crystal & symmetry & system & experimental value & method & remark & result \\
\hline
monoclinic Zr$_{3}$Au$_{2}$Ga$_{4}$ & C2/m & - & - & r²SCAN & - & colour CIELAB (L*) 76; colour CIELAB (a*) 2; colour CIELAB (b*) 0.00; colour CIELAB (C*) 2 \\
V4InGeC2 & P-6m2 & - & - & r²SCAN & - & shear modulus 111 GPa; Young's modulus 277 GPa; Poisson ratio 0.25; density 6.91 g/cm³; hydrostatic bulk modulus 182 GPa; universal anisotropy index 0.20 \\
Ta4SiC2 & Cmcm & - & - & PBEsol & - & volume 13.2 Å³ per atom \\
orthorhombic La$_{2}$Rh$_{3}$Ga$_{5}$ & Ibam & - & - & r²SCAN & - & formation energy -0.86 eV per atom \\
monoclinic La$_{8}$Ag$_{2}$Sn & C2/m & - & - & r²SCAN & - & reflectance (450 nm) 58 %; reflectance (550 nm) 64 %; reflectance (633 nm) 65 %; reflectance (650 nm) 65 % \\
Sr2PdGa4Ge3 & P-4m2 & - & - & r²SCAN & - & mean Bader basin volume (Sr) 19.3 Å³; mean Bader basin volume (Pd) 23.7 Å³; mean Bader basin volume (Ga) 18.9 Å³; mean Bader basin volume (Ge) 24.4 Å³ \\
glassy (Ta$_{2}$O$_{5}$)$_{0.681}$(GeO$_{2}$)$_{0.23}$(Bi$_{2}$O$_{3}$)$_{0.088}$ & - & - & - & r2SCAN+rVV10 & a learned potential made the glass & density 7.223 g/cm³; Young's modulus 83.396 GPa; mean coordination of the cations 5.500; mean bond length 1.982 Å; formation energy -2.745 eV/atom \\
tetragonal Zr$_{5}$ZnSb$_{9}$ & P4/n & - & - & r²SCAN & - & volume 23.5 Å³ per atom \\
In2Se5 & C2/m & - & - & r2SCAN+rVV10 & - & calculated band gap 1.04 eV \\
glassy (HfO$_{2}$)$_{0.78}$(ZrO$_{2}$)$_{0.121}$(Lu$_{2}$O$_{3}$)$_{0.055}$(Al$_{2}$O$_{3}$)$_{0.044}$ & - & - & - & r2SCAN+rVV10 & a learned potential made the glass & harmonic heat capacity (500 K) 0.346 J/(g K); harmonic heat capacity (600 K) 0.358 J/(g K) \\
triclinic SrCuHg$_{2}$F$_{8}$ & P$\bar{1}$ & - & - & r²SCAN & - & magnetisation 0.068 T \\
film of pyrochlore Lu$_{2}$Sn$_{2}$O$_{7}$(110) on half-Heusler VFeSb(110) & - & - & - & r2SCAN+rVV10 & - & work of separation 1.69 J/m²; shortest distance across 1.78 Å; interface dipole 0.65 eV \\
Ba3Ge4 & Cmmm & -1.5% biaxial strain in the (001) plane & unstrained Ba3Ge4 (Cmmm): volume = 31.12 Å³/atom (diffraction) & r²SCAN & - & volume 31.0 Å³ per atom \\
orthorhombic Rb$_{2}$LiAsO$_{4}$ & Cmc2$_{1}$ & - & - & r²SCAN & - & rms displacement at 298 K (As, a) 0.095 Å; rms displacement at 298 K (As, b) 0.115 Å; rms displacement at 298 K (As, c) 0.102 Å; rms displacement at 298 K (O, a) 0.135 Å; rms displacement at 298 K (O, b) 0.148 Å; rms displacement at 298 K (O, c) 0.135 Å \\
tetragonal HfCrIn$_{5}$ & P4/mmm & - & - & r2SCAN+SOC & - & magnetic anisotropy constant -0.27 MJ/m³; magnetic anisotropy energy -0.26 meV per magnetic atom \\
melt-quenched amorphous Co$_{71}$Hf$_{14}$B$_{15}$ (at.%) & - & - & - & r²SCAN & a learned potential made the glass & density 9.98 g/cm³ \\
MoSi2-type Ti$_{2}$Zn & - & - & - & r²SCAN & - & permittivity at 633 nm (ε1) 0.29; permittivity at 633 nm (ε2) 33 \\
monoclinic LaYPd$_{2}$O$_{5}$ & Pm & - & - & SevenNet-0 (machine-learned potential) & - & transverse speed of sound in a polycrystal 2.386 km/s; elastic Debye temperature 334.7 K \\
monoclinic RbCdInI$_{4}$Br$_{2}$ & C2 & (001)-plane biaxial strain: +1.5% & - & PBEsol & - & energy relative to the unstrained cell 1.276 meV/atom; mean in-plane stress, positive in tension 0.355 GPa \\
amorphous La36Si34Al30 oxynitride with 15% N & - & - & - & r2SCAN+rVV10 & a learned potential made the glass & mean Born charge (Al) 2.69 e; mean Born charge (La) 3.97 e; mean Born charge (N) -2.37 e; mean Born charge (O) -2.09 e; mean Born charge (Si) 3.10 e \\
hexagonal Ti$_{6}$Sb$_{2}$P & P$\bar{6}$2m & - & - & r²SCAN & - & states at Fermi level with spin-orbit coupling 0.90 per eV per atom \\
Y3Zn8 & Immm & - & - & r²SCAN & - & formation energy -0.40 eV per atom \\
monoclinic CsHSe & P2$_{1}$/m & - & CsHSe (Pm-3m): formation enthalpy = -36.7 kcal/mol (298 K) & r2SCAN+D3(BJ)-ATM & - & formation energy -0.86 eV per atom \\
monoclinic KGdP$_{2}$O$_{7}$·2H$_{2}$O & P2$_{1}$/c & - & - & r2SCAN shifted to the HSE06 gap & - & refractive index at 589 nm (at 35° from a) 1.55; refractive index at 589 nm (at 32° from c) 1.56; refractive index at 589 nm (along b) 1.56 \\
orthorhombic Ba$_{2}$SrGe$_{2}$ & Immm & - & - & r²SCAN & - & plasma frequency 0.91 eV; rms Fermi velocity 3.43 ×10⁵ m/s; resistivity times mean free path 219 ×10⁻¹⁶ Ω m²; lowest plasma frequency 0.69 eV; highest plasma frequency 1.08 eV; resistivity times mean free path along best axis 151 ×10⁻¹⁶ Ω m² \\
monoclinic RbAuBr$_{4}$ & P2$_{1}$/c & Br vacancy defect, reduced coordinates (0.46, 0.7, 0.33), position 4e & - & r2SCAN+rVV10 with HSE06 band edges & - & zero phonon line (electron capture at charge +1) 1.56 eV \\
orthorhombic Y$_{3}$GaO$_{6}$ & Cmc2$_{1}$ & - & - & r²SCAN & - & largest longitudinal e 0.27 C/m²; largest longitudinal d 2.3 pC/N; largest shear d 5.6 pC/N; size of hydrostatic d 0.4 pC/N; largest longitudinal g 19.2 mV m/N; largest thickness coupling k2 0.3 % \\
orthorhombic PtGe$_{2}$ & Pnnm & uniaxial strain ∥ [001]: +1.2% & - & r²SCAN & - & lowest optical phonon at the zone centre (negative if imaginary) 80.51 cm⁻¹ \\
tetragonal Hf$_{4}$Ru$_{5}$In & P4/mmm & - & - & HSE06 & - & elastic constant C33 379.4 GPa; elastic constant C44 94.62 GPa; Poisson's ratio (Hill average) 0.269; longitudinal speed of sound in a polycrystal 5.199 km/s; transverse speed of sound in a polycrystal 2.924 km/s; elastic Debye temperature 378.8 K \\
tetragonal CrAsO$_{4}$ & I4$_{1}$md & - & - & r2SCAN+U shifted to the HSE06 gap & - & refractive index at long wavelengths 2.14; electronic permittivity 4.58; refractive index at 589 nm 2.20; birefringence at long wavelengths 0.162; birefringence at 589 nm 0.173; onset of direct absorption at 1 per μm 3.23 eV \\
orthorhombic CoSbS & Pca2$_{1}$ & recoil-free γ-ray resonance absorption by antimony-121 & - & r²SCAN & - & isomer shift against InSb (Sb) -0.63 mm/s; quadrupole coupling (Sb) -16.17 mm/s; field gradient Vzz (Sb) 36.9 ×10²¹ V/m²; field gradient's asymmetry (Sb) 0.06 \\
tetragonal Hf$_{4}$AlP & P4/mcc & - & - & r²SCAN & - & interband ε2 (0.5 eV) 58; interband ε2 (0.75 eV) 36; interband ε2 (1 eV) 32; interband ε2 (1.25 eV) 28; interband ε2 (1.5 eV) 21; interband ε2 (2 eV) 20 \\